Compound  Space group  System  Method  Remark  Result  lab value
monoclinic Be3Se3TeZn  Pm  -  HSE06 hybrid DFT  -  ΔEf -0.73 eV atom⁻¹  -
GdGa3(BO3)4  R32  -  r2SCAN meta-GGA  -  net magnetization 0.35 μB/atom  -
cubic francium silver americium chloride Fr2AgAmCl6  Fm-3m  -  r2SCAN+rVV10 shifted to the HSE06 gap  -  linear absorption coefficient (direct transitions, 589 nm) 0.00 per μm; limiting efficiency of a 0.5-micrometre-thick solar cell based on the direct absorption spectrum 9.4 %  -
InP (indium monophosphide)  -  complex formed by substitutional cadmium on the indium site and substitutional magnesium on the indium site  r2SCAN meta-GGA  -  Eb (Cd(In)′ + Mg(In)′ ⇌ (Cd(In)–Mg(In))′′, energy cost of separating the pair) -0.29 eV  -
LaNbO4  I41/a  -  HSE06 hybrid DFT  -  volume per atom 14.1 Å³ per atom  LaNbO4 (C2/c): volume = 13.85 Å³/atom (diffraction)
alpha-quartz SiO2  P3221  vacancy of Si next to interstitial Li  r2SCAN meta-GGA  the host may rearrange around v_Si–Li_i(0); the host may rearrange around v_Si–Li_i(-1)  (-1/0) CTL above the VBM 1.94 eV  -
orthorhombic aluminum hafnium oxide Al2HfO5  Cmcm  electron transport  HSE06 with spin–orbit coupling  -  maximum PF/τ at room temperature with a Seebeck coefficient of at least 100 μV/K in magnitude 5.4 ×10¹⁰ W/(m K² s)  -
rhombohedral V-Mn compound V3Mn  R-3m  -  r2SCAN meta-GGA  -  ħω_p (intraband, unscreened) 3.78 eV; ħω of the lowest plasmon 10.48 eV; percentage of solar radiation absorbed by an opaque slab 37 %; T_vis of a 10 nm film 14 %; hyperbolic window width 0.00 eV; average imaginary part of the interband relative permittivity (800–2500 nm) 54  -
tetragonal Sc-Ni-Au compound Sc4NiAu3  P4/mmm  -  r2SCAN meta-GGA  -  density of states at the Fermi level with spin-orbit coupling 0.63 per eV per atom  -
amorphous hafnium scandium aluminum oxynitride (Hf0.67Sc0.28Al0.05O0.734N0.734)  -  -  r2SCAN+rVV10  a learned potential made the glass; this method failed its lab check; its conductivities tend to be low  Allen-Feldman thermal conductivity at 600 K 0.940 W/mK  -
orthorhombic Cu-Co-Sn compound CuCo2Sn2  Pmma  -  PBEsol+DMFT  -  largest long-lived d-shell local moment in the paramagnetic state 0.274 Bohr magnetons; largest instantaneous d-electron local moment 1.377 Bohr magnetons; quasi-particle mass in units of the bare band mass 1.465  -
RbNaMgP2O7  Cmc21  -  r2SCAN meta-GGA  -  E_hull 6 meV/atom; cohesive energy of the solid 5.13 eV atom⁻¹; ρ_calc 2.75 g cm⁻³  -